First-principles data

tetragonal CaHf₄Pd₃ (No. 123) / r²SCAN / formation energy per atom -0.57 eV per atom
tetragonal Cu₂WS₄ (No. 111) / HSE06 / calculated energy band gap 2.17 eV [lab value: Cu2WS4 (I-42m): optical gap 2.1 eV (roughly, at an unstated temperature, by diffuse reflectance, on a powder)]
LiFeTcO4 (Imma) / HSE06 / largest atom-resolved magnetic moment 3.81 μ_B / μ_0M_s 1.25 T
phenakite-type Li₂BeF₄ / r²SCAN, of the electrons alone, at long wavelengths / birefringence δ 0.005 / RI 1.333 [lab value: size of the birefringence 0.006 (rhombohedral), refractive index 1.3 (rhombohedral)]
Na2AlBS4 (C2) / r²SCAN+rVV10 / formation energy per atom -1.12 eV per atom
vacancy-ordered double perovskite Cs₂SnCl₆, -0.5% (001) biaxial strain / HSE06@PBE / calculated direct band gap 4.001 eV [lab value: unstrained Cs2SnCl6 (cubic vacancy-ordered perovskite, Fm-3m): optical gap 4.4 eV (powder, optical absorption)]
B1 LiCl, (110) in-plane biaxial strain of +3%, no out-of-plane cell relaxation / HSE06@PBE / calculated energy band gap 7.32 eV [lab value: unstrained LiCl (Fm-3m): band gap 9.4 eV]
cubic NaZnF₃ (No. 221) / PBEsol (remark: without LO-TO splitting) / highest phonon wavenumber at q = 0 (without LO–TO splitting) 471 cm-1
rhombohedral MoSTe (No. 160), atomically thin sheet, 1 layer thick / r²SCAN+D3(BJ) / energy of cleavage 0.55 J/m2
orthorhombic Cs₃Mn₂Fe₄As₆ (No. 69) / r²SCAN / formation energy per atom -0.49 eV per atom
trigonal Gd₂O₂Se (No. 164), under uniaxial strain of +0.75% in the [0001] direction / SevenNet-l3i5+D3(BJ) (machine-learned potential) / energy difference ΔE with respect to the unstrained lattice 0.409 meV per atom / uniaxial normal stress (compression negative) 0.977 GPa
orthorhombic TeO₃ (No. 70) / PBE / density 4.90 g/cm³ / E_hull (compound itself excluded from the hull) 11 meV per atom / energy of cohesion 3.71 eV per atom [lab value: TeO3 (α): density 5.07 g/cm³]
tetragonal SrPd₂P₄ (No. 139) / r²SCAN / formation energy per atom -0.69 eV per atom
trigonal HfZr₂N₃ (No. 164) / r²SCAN / cell volume per atom 11.9 Å³/atom
rhombohedral K₂Ba₂Pt (No. 166) / r²SCAN / density 3.19 g/cm³ / E_hull (compound itself excluded from the hull) 6 meV per atom / energy of cohesion 2.72 eV per atom / DOS(EF) 0.62 per eV per atom
Ba3Lu4(PO4)6 (P21) / r²SCAN / cell volume per atom 14.6 Å³/atom
AuTl (P63/mmc) / r²SCAN / density 13.76 g/cm³ / energy of cohesion 2.74 eV per atom / DOS(EF) 0.47 per eV per atom
monoclinic CsAlAs₂O₇ (No. 14), gap: G0W0 / the Bethe-Salpeter equation (on r²SCAN's bands) / BSE binding energy of the lowest singlet exciton 1.013 eV / energy offset ΔE of the lowest optically bright exciton from the lowest singlet state 338 meV / energy spacing from the lowest singlet exciton (S1) to the first nondark one 125 meV / exciton singlet–triplet splitting 358.9 meV
Fr2LiVO4 (Cmc21) / HSE06 / calculated smallest direct band-gap energy Eg,dir 5.66 eV / bandgap calculated with spin–orbit coupling (SOC) 5.53 eV
rhombohedral InSeBr (No. 160), start: r²SCAN / GW (G0W0@r²SCAN) / calculated energy band gap 2.81 eV
orthorhombic RbNaCdO₂ (No. 62) / r²SCAN / density 4.94 g/cm³ / E_hull (compound itself excluded from the hull) 9 meV per atom / energy of cohesion 3.02 eV per atom
hexagonal TiMoN₂ (No. 187) / r²SCAN / ρ(300 K) 94.6 micro-ohm cm
cubic NiGa (No. 221), same cell size and shape as RuGa / LDA / magnetic moment per atom 0.00 Bohr magnetons per atom
tetragonal LaC2 (I4/mmm) / r²SCAN / density 5.26 g/cm³ / E_hull (compound itself excluded from the hull) -16 meV per atom / energy of cohesion 6.71 eV per atom / DOS(EF) 0.33 per eV per atom [lab value: density 5.35 g/cm³ (293 K)]